Task: estimate the r2SCAN result for Sc2GaSi (Amm2).
Answer: modulus of rigidity 67.1 GPa, elastic modulus (E) 163 GPa, Poisson's coefficient ν 0.21, ρ_calc 4.10 g/cc, bulk modulus under hydrostatic loading 94.7 GPa and universal anisotropy 0.40

Task: estimate the r2SCAN+rVV10 result for rhombohedral ZnPtBa2 (R3m).
Answer: modulus of rigidity 7.3 GPa, elastic modulus (E) 19.7 GPa, Poisson's coefficient ν 0.34, ρ_calc 6.06 g/cc, bulk modulus under hydrostatic loading 18.8 GPa and universal anisotropy 3.9

Task: estimate the r2SCAN result for Ba5ZrN4F2 (Amm2).
Answer: modulus of rigidity 20.6 GPa, elastic modulus (E) 55.3 GPa, Poisson's coefficient ν 0.34, ρ_calc 5.45 g/cc, bulk modulus under hydrostatic loading 58.2 GPa and universal anisotropy 0.48

Task: estimate the r2SCAN result for tetragonal Zn8Pd (I4/mmm).
Answer: modulus of rigidity 37.6 GPa, elastic modulus (E) 101 GPa, Poisson's coefficient ν 0.35, ρ_calc 8.36 g/cc, bulk modulus under hydrostatic loading 112 GPa and universal anisotropy 0.52

Task: estimate the r2SCAN result for rhombohedral RuCdBa3O6 (R-3c).
Answer: modulus of rigidity 40.6 GPa, elastic modulus (E) 108 GPa, Poisson's coefficient ν 0.33, ρ_calc 6.75 g/cc, bulk modulus under hydrostatic loading 104 GPa and universal anisotropy 0.46

Task: estimate the r2SCAN+rVV10 result for hexagonal Y5Sb3S (P6_3/mcm).
Answer: modulus of rigidity 49.8 GPa, elastic modulus (E) 124 GPa, Poisson's coefficient ν 0.24, ρ_calc 6.18 g/cc, bulk modulus under hydrostatic loading 77.9 GPa and universal anisotropy 0.12

Task: estimate the r2SCAN+rVV10 result for orthorhombic ordered Ba0.5Ca0.5Te (Pmmn).
Answer: modulus of rigidity 21.4 GPa, elastic modulus (E) 53.6 GPa, Poisson's coefficient ν 0.25, ρ_calc 4.78 g/cc, bulk modulus under hydrostatic loading 36.3 GPa and universal anisotropy 1.1

Task: estimate the r2SCAN result for MnCo2Cu2Be2Ga (P4/mmm).
Answer: modulus of rigidity 80 GPa and elastic modulus (E) 204 GPa

Q: What does r2SCAN give for orthorhombic Ga9Ag2Ca3 (Immm)?
A: The modulus of rigidity is 44.0 GPa, the elastic modulus (E) is 108 GPa, the Poisson's coefficient ν is 0.23, the ρ_calc is 5.94 g/cc, the bulk modulus under hydrostatic loading is 66.1 GPa and the universal anisotropy is 0.21.

Task: estimate the r2SCAN+rVV10 result for Mg3PN (Pm-3m).
Answer: modulus of rigidity 87 GPa and elastic modulus (E) 203 GPa

Q: What does r2SCAN give for orthorhombic ordered Mg0.7Zn0.3F2 (Pmn2_1)?
A: The modulus of rigidity is 49 GPa and the elastic modulus (E) is 127 GPa.

Q: What does r2SCAN give for FeNiPd (I4mm)?
A: The modulus of rigidity is 66.8 GPa, the elastic modulus (E) is 179 GPa, the Poisson's coefficient ν is 0.34, the ρ_calc is 9.70 g/cc, the bulk modulus under hydrostatic loading is 188 GPa and the universal anisotropy is 1.0.

Q: What does PBEsol give for triclinic Nb7Zr8ScC16 (P-1)?
A: The modulus of rigidity is 195 GPa and the elastic modulus (E) is 471 GPa.

Q: What does r2SCAN give for orthorhombic Ni3Ce2Si5 (Ibam)?
A: The modulus of rigidity is 83 GPa and the elastic modulus (E) is 205 GPa.

Q: What does r2SCAN+rVV10 give for triclinic C6H12Cl4N2O2Sn (P-1)?
A: The modulus of rigidity is 5.6 GPa, the elastic modulus (E) is 14.4 GPa, the Poisson's coefficient ν is 0.30, the ρ_calc is 2.08 g/cc, the bulk modulus under hydrostatic loading is 10.8 GPa and the universal anisotropy is 1.3.

Task: estimate the r2SCAN+rVV10 result for plumboselite (Pb3O5Se).
Answer: modulus of rigidity 20.8 GPa, elastic modulus (E) 53.1 GPa, Poisson's coefficient ν 0.28, ρ_calc 8.08 g/cc, bulk modulus under hydrostatic loading 37.5 GPa and universal anisotropy 0.75
As measured, it has a density of 7.98 g/cm³ (orthorhombic, X-ray density).

Task: estimate the r2SCAN result for orthorhombic W3V3B4 (Amm2).
Answer: modulus of rigidity 226 GPa, elastic modulus (E) 548 GPa, Poisson's coefficient ν 0.21, ρ_calc 11.7 g/cc, bulk modulus under hydrostatic loading 318 GPa and universal anisotropy 0.06

Task: estimate the r2SCAN result for cubic RhMnNb6 (Pm-3).
Answer: modulus of rigidity 86.6 GPa, elastic modulus (E) 224 GPa, Poisson's coefficient ν 0.30, ρ_calc 8.68 g/cc, bulk modulus under hydrostatic loading 183 GPa and universal anisotropy 0.55

Q: What does r2SCAN give for cubic SnCe3 (Pm-3m)?
A: The modulus of rigidity is 31 GPa and the elastic modulus (E) is 73 GPa.

Task: estimate the r2SCAN result for tetragonal Zn7CuCa2 (P-4m2).
Answer: modulus of rigidity 11.3 GPa, elastic modulus (E) 31.9 GPa, Poisson's coefficient ν 0.41, ρ_calc 5.50 g/cc, bulk modulus under hydrostatic loading 59.0 GPa and universal anisotropy 7.0

Q: What does r2SCAN+rVV10 give for Ba7Sb3O2 (I4/mmm)?
A: The modulus of rigidity is 20.6 GPa, the elastic modulus (E) is 52.8 GPa, the Poisson's coefficient ν is 0.28, the ρ_calc is 5.55 g/cc, the bulk modulus under hydrostatic loading is 40.3 GPa and the universal anisotropy is 0.13.

Task: estimate the r2SCAN result for cubic RuMnVSi (F-43m).
Answer: modulus of rigidity 144 GPa, elastic modulus (E) 368 GPa, Poisson's coefficient ν 0.28, ρ_calc 8.16 g/cc, bulk modulus under hydrostatic loading 279 GPa and universal anisotropy 0.03

Q: What does r2SCAN give for hexagonal Zn4Zr5 (P6_3/mcm)?
A: The modulus of rigidity is 48.2 GPa, the elastic modulus (E) is 125 GPa, the Poisson's coefficient ν is 0.30, the ρ_calc is 6.92 g/cc, the bulk modulus under hydrostatic loading is 102 GPa and the universal anisotropy is 0.10.

Task: estimate the r2SCAN result for orthorhombic Ga2ZnY (Cmcm).
Answer: modulus of rigidity 53 GPa and elastic modulus (E) 131 GPa

Q: What does r2SCAN give for tetragonal Pt5Ca2Si2 (P4/mmm)?
A: The modulus of rigidity is 61.2 GPa, the elastic modulus (E) is 161 GPa, the Poisson's coefficient ν is 0.31, the ρ_calc is 12 g/cc, the bulk modulus under hydrostatic loading is 143 GPa and the universal anisotropy is 0.27.

Q: What does PBEsol give for corundum-type Cr2O3?
A: The modulus of rigidity is 96.9 GPa and the elastic modulus (E) is 253 GPa.
Experimentally, it has a shear modulus of 123.2 GPa (α-Al2O3 type (trigonal), single crystal, 293 K, Hill average, ultrasonic pulse) and a Young's modulus of 314 GPa (experimental value quoted through Pina et al.).

Q: What does r2SCAN give for orthorhombic ordered Hf0.25Ti0.75 (Cmcm)?
A: The modulus of rigidity is 53.2 GPa, the elastic modulus (E) is 138 GPa, the Poisson's coefficient ν is 0.30, the ρ_calc is 7.18 g/cc, the bulk modulus under hydrostatic loading is 114 GPa and the universal anisotropy is 0.02.

Q: What does r2SCAN give for tetragonal CuCo3Sc4 (P4/mmm)?
A: The modulus of rigidity is 56 GPa and the elastic modulus (E) is 141 GPa.

Q: What does r2SCAN give for triclinic Nb12Li7O24 (P-1)?
A: The modulus of rigidity is 71.7 GPa, the elastic modulus (E) is 180 GPa, the Poisson's coefficient ν is 0.26, the ρ_calc is 5.49 g/cc, the bulk modulus under hydrostatic loading is 98.6 GPa and the universal anisotropy is 4.4.

Q: What does r2SCAN give for Ca6Nb21C26 (Fm-3m)?
A: The modulus of rigidity is 171 GPa and the elastic modulus (E) is 414 GPa.

Task: estimate the r2SCAN result for tetragonal Al9Fe2La (I4_1/amd).
Answer: modulus of rigidity 61.1 GPa, elastic modulus (E) 148 GPa, Poisson's coefficient ν 0.22, ρ_calc 4.21 g/cc, bulk modulus under hydrostatic loading 86.6 GPa and universal anisotropy 0.11

Task: estimate the r2SCAN+U result for CoIrF6 (R-3).
Answer: modulus of rigidity 25.7 GPa, elastic modulus (E) 62.9 GPa, Poisson's coefficient ν 0.22, ρ_calc 6.09 g/cc, bulk modulus under hydrostatic loading 35.4 GPa and universal anisotropy 3.1